Computed values

rhombohedral Tl2BaMo2O8 (R-3m)
functional: hybrid DFT (HSE06)
calculated direct band gap: 4.71 eV

orthorhombic HfSnS3 (Pnma)
functional: DFT (r2SCAN)
calculated direct band gap: 1.42 eV

cubic NaAsF6 (Fm-3m)
functional: DFT (r2SCAN)
calculated direct band gap: 6.38 eV

orthorhombic LiGaBr4 (Cmcm)
functional: hybrid DFT (HSE06)
calculated direct band gap: 4.03 eV

cubic BaF2
functional: hybrid DFT (HSE06)
calculated direct band gap: 8.95 eV
experiment: smallest direct gap 11.0 eV (far-UV reflectance)

orthorhombic KLiHfTe3 (Pnma)
functional: DFT (r2SCAN)
calculated direct band gap: 0.79 eV

hexagonal Ca3Rh(CN)3 (P6_3/m)
functional: hybrid DFT (HSE06)
calculated direct band gap: 1.67 eV

monoclinic MoO3·2H2O (P2_1)
functional: hybrid DFT (HSE06)
calculated direct band gap: 3.40 eV

tetragonal K2GeO2F2 (I4/mmm)
functional: DFT (r2SCAN)
calculated direct band gap: 2.36 eV

orthorhombic Cs2SbO2(PO4) (Cmcm)
functional: hybrid DFT (HSE06)
calculated direct band gap: 4.47 eV

monoclinic KScCr2O8 (C2/m)
functional: DFT (r2SCAN)
calculated direct band gap: 2.75 eV

orthorhombic SrZnO2 (Cmcm)
functional: hybrid DFT (HSE06)
calculated direct band gap: 2.88 eV
experiment: SrZnO2 (Pnma): band gap 3.95 eV (nanostructure, optical absorption edge)

tetragonal CaCuF4 (I4/mcm)
functional: hybrid DFT (HSE06)
calculated direct band gap: 5.69 eV

rhombohedral AgSbP2Se6 (R-3)
functional: DFT (r2SCAN)
calculated direct band gap: 1.51 eV

cubic antiperovskite Ca3AsN
functional: r²SCANh
calculated direct band gap: 1.59 eV
volumetric mass density: 3.26 g/cm^3

tetragonal Ag2HgF4 (P4_32_12)
functional: hybrid DFT (HSE06)
calculated direct band gap: 1.62 eV